First-principles data

formula; symmetry; case; experiment; functional; remark; result
B2 RuSi; -; uniaxial [110] strain of +1.5%, laterally clamped; -; PET-OMAD-S (machine-learned potential); -; "energy relative to the unstrained cell 3.249 meV/atom; uniaxial stress, positive in tension 5.524 GPa"
α-LiAlO2; -; -; density 3.4 g/cm³ (α, theoretical density); r2SCAN+rVV10; -; "density 3.45 g/cm³; cohesive energy 5.78 eV/atom"
B6O; R-3m; -; -; r2SCAN, of the electrons alone, at long wavelengths; -; "refractive index 2.364; birefringence 0.143"
Tl3SrCl5; Cm, no. 8; -; -; r2SCAN+rVV10; -; energy above competing phases 54 meV/atom
Cr2Tl; I4/mmm; -; -; DFT (PBEsol); -; volume 14.6 Å³/atom
Ti2In; I4/mmm, no. 139; -; -; DFT-LDA; -; volume 17.5 Å³/atom
CdSeO3; Pnma, no. 62; -; CdSeO3 (phase not stated): formation enthalpy -137.5 kcal/mol (298 K); r2SCANh; -; formation energy -1.11 eV/atom
Ni4TiSnO8; F-43m; -; -; DFT (PBEsol); not the ground state; magnetic moment 0.57 μB/atom
La4O4Se3; Amm2; -; band gap 1.9 eV (powder, diffuse reflectance); HSE06 hybrid DFT; -; calculated least direct gap 2.28 eV
AgBaLaTe3; Cmcm; -; -; r2SCAN meta-GGA; -; "density 6.06 g/cm³; energy above competing phases -45 meV/atom; cohesive energy 4.18 eV/atom"
Nb2BS MAX phase; -; -; -; r2SCAN+rVV10; -; "density 6.73 g/cm³; energy above competing phases -21 meV/atom; cohesive energy 6.77 eV/atom; states at Fermi level 0.32 per eV per atom"
NaBiO3; Fd-3m; -; -; r2SCAN, of the electrons alone, at long wavelengths; -; "refractive index 2.148; birefringence 0.000"
CsAuSe; Cmcm, no. 63; -; volume 35.34 Å³/atom (diffraction); HSEsol; -; volume 35.5 Å³/atom
SrAl2O4; I-4, no. 82; -; SrAl2O4 (P21): formation enthalpy -2325 kJ/mol (298 K, Barin's thermochemical tables); r2SCAN meta-GGA; -; formation energy -3.26 eV/atom
chalcopyrite BeCN2; I-42d, no. 122; -; -; r2SCAN, of the electrons alone; -; "refractive index 2.144; birefringence 0.030"
L12 YPt3; Pm-3m; -; -; r2SCAN meta-GGA; -; "mean Fermi velocity 4.285 10⁵ m/s; shear modulus (Hill average) 78.24 GPa; Young's modulus (Hill average) 205.8 GPa; elastic constant C11 264.0 GPa; elastic constant C12 146.3 GPa; elastic constant C44 94.71 GPa"
Sr2ZrTiO6; Pmm2, no. 25; pressure: 4 GPa; -; r2SCAN meta-GGA; -; electron effective mass 1.39 m_e
fluorite-type PbF2; -; pressure: 10 GPa; PbF2 (CaF2 type, Fm-3m) at ambient pressure: band gap 5.0 eV (approximate); r2SCAN meta-GGA; -; calculated band gap 4.78 eV
K3Ag3As2; R-3m; -; volume 27.64 Å³/atom (diffraction); DFT (PBE); -; volume 28.7 Å³/atom
YbSbO4; I41md, no. 109; -; -; HSE06 hybrid DFT; -; formation energy -2.22 eV/atom
Hg3ZrTe2Br6; R-3m, no. 166; spin-restricted; -; r2SCAN+rVV10; -; calculated band gap 2.61 eV
LiCr2F6; C2/c, no. 15; -; -; r2SCAN+U; -; formation energy -2.97 eV/atom
Rb2TeI2Cl4; P-1, no. 2; -; -; HSE06 hybrid DFT; -; calculated least direct gap 2.87 eV
BaTa2O6; Fm-3m, no. 225; -; -; PET-MAD, quasi-harmonic to first order (on a structure that the potential relaxed and DFT didn't); -; "mean linear thermal expansion from 300 to 1000 K by a learned potential 7.1 10⁻⁶/K; thermal expansion along a at 300 K by a learned potential 6.3 10⁻⁶/K; thermal expansion along b at 300 K by a learned potential 6.3 10⁻⁶/K; thermal expansion along c at 300 K by a learned potential 6.3 10⁻⁶/K"
CsRbSnClF3; Pnma, no. 62; -; -; HSE06 hybrid DFT; -; calculated least direct gap 3.08 eV
rock-salt SnTe; -; -; longitudinal speed of sound 3.23 km/s (298 K), transverse speed of sound 1838 m/s, Debye temperature 130 K (calorimetric, specific heat); DFT (PBE); -; "longitudinal speed of sound in a polycrystal 3.524 km/s; transverse speed of sound in a polycrystal 2.099 km/s; elastic Debye temperature 216.4 K"
K2Te; Fm-3m; -1% biaxial strain in the (001) plane; -; PBE+D3; -; electron effective mass 0.30 m_e
CsH; P63/mmc, no. 194; -; -; r2SCAN meta-GGA; -; magnetic moment 0.00 μB/atom
Cs2CaPbH6; P4/mmm; -; -; r2SCAN meta-GGA; -; "calculated Kane energy of the transition across the least direct gap 8.37 eV; calculated height of the onset of absorption above the band gap 0.01 eV"
CuSe2Br; P21/c, no. 14; -; -; HSE06 hybrid DFT; -; calculated band gap 1.65 eV
Al3NO3; R-3m, no. 166; -; -; HSE06 hybrid DFT; -; "calculated widest gap near the Fermi level 5.776 eV; calculated gap between filled and empty levels 5.776 eV"
Tm5Al2Si; I4/mcm, no. 140; -; -; r2SCAN meta-GGA; -; "density 8.04 g/cm³; energy above competing phases 35 meV/atom; states at Fermi level 0.69 per eV per atom"